BaNi₂SiP₃ in P4₂/mmc by DFT (r2SCAN) -> theoretical Eg 0.0 eV
BeCO3 in P213 by DD-r²SCANH -> theoretical Eg 11.5 eV
NaAg₂ in Fd3̄m by DFT (PBE) -> theoretical Eg 0.0 eV [experiment: band gap 0 eV (a metal, no gap)]
Fe₂AsPTe₆, 2D sheet by DFT (PBE) -> theoretical Eg 0.0 eV
ordered Sc₀.₅Al₀.₅N in P4/nmm, +2.4% biaxial strain parallel to (001) by DFT (PBE) -> theoretical Eg 0.3 eV
K₂Sr₂OI₄ in Ibam by G0W0 with spin-orbit coupling -> theoretical Eg 4.9 eV
fluorite-type strontium chloride in Fm3̄m, +1% biaxial strain parallel to (001) by GW (G0W0 from LDA) -> theoretical Eg 7.6 eV [experiment: unstrained SrCl2 (Fm-3m): band gap 7.5 eV]
cubic potassium hexabromopalladate(IV) by DFT (r2SCAN) -> theoretical Eg 0.6 eV
lutetium oxybromide in Pmmn by hybrid DFT (HSE06) -> theoretical Eg 5.7 eV
ordered Sc₀.₅In₀.₅N in P4/mmm, -2% biaxial strain parallel to (001) by hybrid DFT (HSE06) -> theoretical Eg 1.7 eV
zinc-blende cadmium telluride in F4̄3m, +3.6% biaxial strain parallel to (001) by GW (G0W0 from PBE) -> theoretical Eg 1.2 eV [experiment: unstrained CdTe (cubic, F-43m): band gap 1.45 eV]
(001) elemental silver surface in Fm3̄m, thickness t = 10.3 Å by DFT (r2SCAN) -> theoretical Eg 0.0 eV [experiment: bulk Ag (Fm-3m): band gap 0 eV (a metal, no gap)]
AgSn in P6₃/mmc by DFT (r2SCAN) -> theoretical Eg 0.0 eV
rock-salt barium sulphide in Fm3̄m by DD-r²SCANH with spin-orbit coupling -> theoretical Eg 3.8 eV [experiment: band gap 3.8 eV (rock salt, indirect)]
ε-indium monoselenide by DD-r²SCANH with spin-orbit coupling -> theoretical Eg 1.4 eV [experiment: band gap 1.31 eV (4 K, near-band-edge photoluminescence peak)]
NbTiN₂ in P4/nmm by PW91 -> theoretical Eg 0.0 eV
Li₄Zn₃Pb in I4̄2d by DFT (r2SCAN) -> theoretical Eg 0.0 eV
magnesium manganite in I4₁/a by r²SCAN+U -> theoretical Eg 1.4 eV
Cd2ZnS3 in P3m1 by HSE03 -> theoretical Eg 2.2 eV
CsTlSn₂Te₆ in P1 by hybrid DFT (HSE06) -> theoretical Eg 1.5 eV
Ac2InSe4Cl in C2/m by hybrid DFT (HSE06) -> theoretical Eg 1.1 eV
Cs₄(N₃)₃Br in P4/mbm by DFT (r2SCAN) -> theoretical Eg 4.6 eV
LuCrB₄ in Cmmm, without spin polarization by DFT (r2SCAN) -> theoretical Eg 0.0 eV
cubic BZO, +1% biaxial strain parallel to (110) by DFT (r2SCAN) -> theoretical Eg 3.7 eV [experiment: unstrained BaZrO3 (Pm-3m): band gap 4.93 eV (powder, diffuse reflectance)]